DFT results

| compound | space group | case | observed | functional | remark | result |
|---|---|---|---|---|---|---|
| Au2Ti | I4/mmm, #139 | W replacing Au, on 1 of 18 sublattice sites | - | r²SCAN | - | a 3.422 Å; lattice constant c 8.627 Å; average distance from the dopant site to its 10 nearest neighbors 2.783 Å; atomic volume change ΔΩ/Ω0 -0.187 % |
| PuMnBa2O6 | Fm-3m, #225 | - | - | r²SCAN+U | - | energy above the hull (EAH) 25 meV per atom; calculated density 7.83 g/cc |
| rhombohedral scandium fluoride | R-3c, #167 | - | - | r²SCAN shifted to the HSE06 gap | - | absorption threshold for vertical transitions at α = 1 μm⁻¹ 9.31 eV; calculated blueshift of the absorption onset from the bandgap 0.43 eV; absorption threshold for vertical transitions at α = 10 μm⁻¹ 9.36 eV; direct contribution to the absorption coefficient at 589 nm 0.00 per μm; ideal PCE at 0.5 μm absorber thickness (direct transitions only) 0.0 % |
| TaH2 (tantalum dihydride) | Fm-3m, #225 | (110) face, top layer a half layer of TaH2, then TaH2 | - | r²SCAN | - | E_surf 1.45 J/m² |
| In2Mg3Se6 | R3, #146 | - | - | r²SCAN+rVV10 | - | mean Bader effective charge QB of Mg 1.64 e; mean Bader effective charge QB of In 1.16 e; mean Bader effective charge QB of Se -1.21 e |
| C6H4ClAs3 | P-1, #2 | - | - | rVV10 | - | effective mass of electrons 0.75 mₑ |
| PtYAs | P63/mmc, #194 | - | - | r²SCAN + spin-orbit coupling | The undoped crystal's own electrons and holes change the coefficient by 10 μV/K or more up to 10²¹ per cm³ at 300 K, up to 10²¹ at 600 K and up to 10²¹ at 900 K, and the second set's often at heavier doping and lower temperature too. Those values, of which some even have their sign reversed, hang on the overlap, and on giving electrons and holes the same relaxation time. r2SCAN can close a real gap | Seebeck coefficient Sa of the undoped material at 300 K 4 uV/K; Seebeck coefficient Sa of the undoped material at 600 K 10 uV/K; Seebeck coefficient Sa of the undoped material at 900 K 18 uV/K; Seebeck tensor component Scc at 300 K without doping -22 uV/K; Seebeck tensor component Scc at 600 K without doping -42 uV/K; Seebeck tensor component Scc at 900 K without doping -56 uV/K |
| Ba2TeSe5 | Cm, #8 | hole carriers | - | HSE06 + spin-orbit coupling | - | maximum power factor divided by relaxation time at 300 K 16 ×10¹⁰ W/(m K² s); maximum power factor divided by relaxation time at 600 K 41 ×10¹⁰ W/(m K² s); maximum power factor divided by relaxation time at 900 K 61 ×10¹⁰ W/(m K² s) |
| Zn2MgRb2S4 | C2/m, #12 | - | - | r²SCAN | - | electron density-of-states effective mass 0.28 mₑ; effective conduction band density of states (300 K) 3.8e+18 per cm³; energy separation between the two lowest conduction bands 0.63 eV; effective mass of holes 1.7 mₑ; DOS effective mass m*_DOS (holes) 6.6 mₑ; valence band effective density of states Nv at 300 K 4.2e+20 per cm³ |
| CsTl2NpCl6 | P21/c | - | - | r²SCAN+U | - | site-projected magnetic moment of Np 3.71 Bohr magnetons |
| Sc2Cu2Ra4O9 | Fmmm, #69 | - | - | r²SCAN+U | - | maximum spin moment within an atomic sphere 0.43 Bohr magnetons |
| HfPdSi | P21/m | - | HfPdSi (Pnma): volume 16.05 Å³/atom (diffraction) | MACE-MPA-0 (machine-learned potential) | - | average volume per atom 16.2 Å^3/atom |
| C3H5N5 | P21/c, #14 | under an applied pressure of 1 GPa | - | r²SCAN+D3(BJ) | without LO-TO splitting | highest Γ-point phonon frequency 3266 1/cm |
| Rb3Nb2AsSe11 | Cc | on the r2SCAN+rVV10 structure | - | mBJ | - | calculated smallest direct gap 1.64 eV |
| HfLiRbS3 | Cmcm, #63 | F replacing S, 4c site (0, 0.95, 0.25) | - | r²SCAN with HSE06 band edges | further charges may be stable | (0/1+) defect level above the top of the valence band 2.50 eV; (0/1+) defect level below the bottom of the conduction band 0.02 eV |
| Bi12NbO20 | I23 | - | - | r²SCAN | - | total DOS at the Fermi energy calculated with SOC 0.18 per eV per atom |
| Sn2CuRhLa | P4/nmm, #129 | - | - | r²SCAN | - | imaginary part of the dielectric constant due to interband transitions at 0.5 eV 45; imaginary part of the dielectric constant due to interband transitions at 0.75 eV 27; imaginary part of the dielectric constant due to interband transitions at 1 eV 27; imaginary part of the dielectric constant due to interband transitions at 1.25 eV 26; imaginary part of the dielectric constant due to interband transitions at 1.5 eV 28; imaginary part of the dielectric constant due to interband transitions at 2 eV 20 |
| MgZnMoO4 | Imma | - | - | r²SCAN+U and HSE06 | has imaginary modes | high-frequency dielectric constant 4.50; refractive index 2.12; birefringence 0.361; normal-incidence reflectance below the band gap 0.129; electronic polarizability 10.0 Å³ per formula unit; highest LO frequency of the IR-active modes 753 1/cm |
| Ru6ZrP4 | P-6m2, #187 | neutral Ru vacancy (11-fold site), 33 atoms/cell | - | HSE12 | - | DOS near EF (about ±0.4 eV) 0.249 states/eV per atom |
| C2H6O6P2Pu | P21/c, #14 | - | - | HSE06 | - | calculated Eg 3.21 eV |
| (112) tetragonal diiron boride surface | - | - | Fe2B (I4/mcm): work function 3.3 eV | r²SCAN | - | WF 4.02 eV |
| MgRbCs2Cl5 | Immm, #71 | - | - | r²SCAN+rVV10 | - | energy separation ΔE to the next valence band 0.02 eV |
| double perovskite NbLa2LiO6 | - | - | - | r²SCAN+D3(BJ) | - | effective mass of electrons 2.06 mₑ |
| PbSnO3/SrSnO3 heterojunction, coherently strained to (001)-oriented Y0.5Bi0.5ScO3 | - | - | - | a dielectric-dependent hybrid + spin-orbit coupling | - | ΔEv (PbSnO3 relative to SrSnO3) 1.16 eV; calculated Eg(PbSnO3) 3.19 eV; calculated Eg(SrSnO3) 4.55 eV |
| In2TeSe | Cm, #8 | freestanding sheet, 4-layer-thick film | - | HISS | - | effective mass of electrons 0.27 mₑ |
| PtMn2Se6 | C2/m, #12 | temperature: 300 K | - | r²SCAN+rVV10 | - | median phonon group velocity (heat-carrying modes, κ_max direction) 1.9 km s⁻¹; median relaxation time of heat-carrying phonons along the highest-κ direction 30 ps |
| Pd2NaTe3 | P-3m1, #164 | - | - | r²SCAN | - | calculated density 6.30 g/cc; energy relative to competing phases 16 meV per atom; E_coh per atom 3.22 eV atom⁻¹; total density of states (TDOS) at EF 0.02 per eV per atom |
| BAsO3Se | P21 | - | - | r²SCAN+rVV10 | - | magnetization M 0.00 μB/atom |
| h-boron nitride | P63/mmc, #194 | H–N defect pair (H_i–N_B) | - | HSE06 | some electrons of N_B–H_i(-3) may be the host's own; N_B–H_i(-3) may not be converged | (3-/2-) defect level above the top of the valence band 5.05 eV; (3-/2-) defect level below the bottom of the conduction band 0.51 eV |
| Hf3Au4Si2 | P-62m | - | - | r²SCAN | - | total DOS at the Fermi energy calculated with SOC 0.32 per eV per atom |
| Te-Ge-As glass (33 at.% Ge and 8 at.% As, balance Te) | - | - | - | r²SCAN with HSE06's shift | a learned potential made the glass; this method failed a lab check: Tauc gap, between like materials | calculated Tauc gap 0.460 eV |
| Cr4AlS8 | F-43m, #216 | - | - | r²SCAN | - | average Bader volume per Al atom 5.5 Å³; average Bader volume per Cr atom 9.5 Å³; average Bader volume per S atom 24.7 Å³ |